## alpha-ThSi2-type lanthanum disilicide
DFT (r2SCAN) results
plasma frequency along the a axis: 5.1 eV
ωp (E ∥ c): 4.7 eV

## Fe3Pt4Ag [P4/mmm, #123]
DFT-PBEsol results
Drude plasma energy ħω_p in the majority-spin channel: 5.0 eV
majority-spin density of states at the Fermi level: 0.20 per eV per atom
λep for majority-spin carriers: 0.15
majority-spin transport electron-phonon coupling constant: 0.14
spin-resolved plasma frequency (minority channel): 3.5 eV
density of states at the Fermi energy in the minority spin channel: 0.41 per eV per atom

## eta-AuSn4 [Ccce]
PBEsol with spin–orbit coupling results
plasma energy ħω_p: 5.2 eV
rms Fermi velocity √⟨v_F²⟩: 0.76 ×10⁶ m/s
D(EF) including both spins: 0.44 per eV per atom
electron–phonon coupling constant λ: 0.71
λtr: 0.70
median phonon energy weighted by α_tr²F(ω)/ω: 6.7 meV

## ordered W0.25Mo0.75 [R-3m, #166]
PBEsol with spin–orbit coupling results
plasma energy ħω_p: 8.1 eV
rms Fermi velocity √⟨v_F²⟩: 0.85 ×10⁶ m/s
D(EF) including both spins: 0.54 per eV per atom
electron–phonon coupling constant λ: 0.38
λtr: 0.35
median phonon energy weighted by α_tr²F(ω)/ω: 23 meV

## Zr2Cd [I4/mmm, #139]
DFT (r2SCAN) results
plasma energy ħω_p: 4.2 eV
rms Fermi velocity √⟨v_F²⟩: 0.41 ×10⁶ m/s
D(EF) including both spins: 0.90 per eV per atom
electron–phonon coupling constant λ: 0.66
λtr: 0.64
median phonon energy weighted by α_tr²F(ω)/ω: 15 meV

## copper germanium telluride [Imm2, #44]
PBEsol with spin–orbit coupling results
plasma energy ħω_p: 1.5 eV
rms Fermi velocity √⟨v_F²⟩: 0.39 ×10⁶ m/s
ω_log: 8.3 meV
Allen–Dynes root-mean-square phonon frequency ω2: 14 meV
λ⟨ω²⟩: 29 meV²
energy below which phonons contribute 50% of the EPC constant λ: 7.1 meV

## BaPt2Ga4 [Immm]
PBEsol with spin–orbit coupling results
plasma energy ħω_p: 4.8 eV
rms Fermi velocity √⟨v_F²⟩: 0.68 ×10⁶ m/s
D(EF) including both spins: 0.35 per eV per atom
electron–phonon coupling constant λ: 0.36
λtr: 0.36
median phonon energy weighted by α_tr²F(ω)/ω: 12 meV

## Y2Au [Pnma, #62]
PBEsol with spin–orbit coupling results
plasma energy ħω_p: 2.2 eV
rms Fermi velocity √⟨v_F²⟩: 0.23 ×10⁶ m/s
D(EF) including both spins: 0.94 per eV per atom
electron–phonon coupling constant λ: 0.45
λtr: 0.45
median phonon energy weighted by α_tr²F(ω)/ω: 11 meV

## WSi [P4/nmm, #129]
PBEsol with spin–orbit coupling results
plasma frequency along the a axis: 3.1 eV
ωp (E ∥ c): 3.2 eV

## SrNiGe [Pnma]
DFT (r2SCAN) results
plasma energy ħω_p: 2.5 eV
rms Fermi velocity √⟨v_F²⟩: 0.31 ×10⁶ m/s
D(EF) including both spins: 0.54 per eV per atom
electron–phonon coupling constant λ: 0.33
λtr: 0.32
median phonon energy weighted by α_tr²F(ω)/ω: 12 meV

## Sr2Rh2Zn3 [C2/m, #12]
DFT (r2SCAN) results
plasma energy ħω_p: 3.8 eV
rms Fermi velocity √⟨v_F²⟩: 0.53 ×10⁶ m/s
D(EF) including both spins: 0.42 per eV per atom
electron–phonon coupling constant λ: 0.33
λtr: 0.33
median phonon energy weighted by α_tr²F(ω)/ω: 12 meV

## platinum ditelluride [P-3m1, #164]
DFT (r2SCAN) results
plasma energy ħω_p: 3.5 eV
rms Fermi velocity √⟨v_F²⟩: 0.58 ×10⁶ m/s
ω_log: 11 meV
Allen–Dynes root-mean-square phonon frequency ω2: 14 meV
λ⟨ω²⟩: 64 meV²
energy below which phonons contribute 50% of the EPC constant λ: 14 meV
experiment: plasma energy = 3.43 eV (in the basal plane, at 10 K, from infrared reflectivity, on a single crystal)

## NiCu3 [Cmmm]
DFT (r2SCAN) results
plasma energy ħω_p: 6.0 eV
rms Fermi velocity √⟨v_F²⟩: 0.58 ×10⁶ m/s
ω_log: 20 meV
Allen–Dynes root-mean-square phonon frequency ω2: 23 meV
λ⟨ω²⟩: 48 meV²
energy below which phonons contribute 50% of the EPC constant λ: 22 meV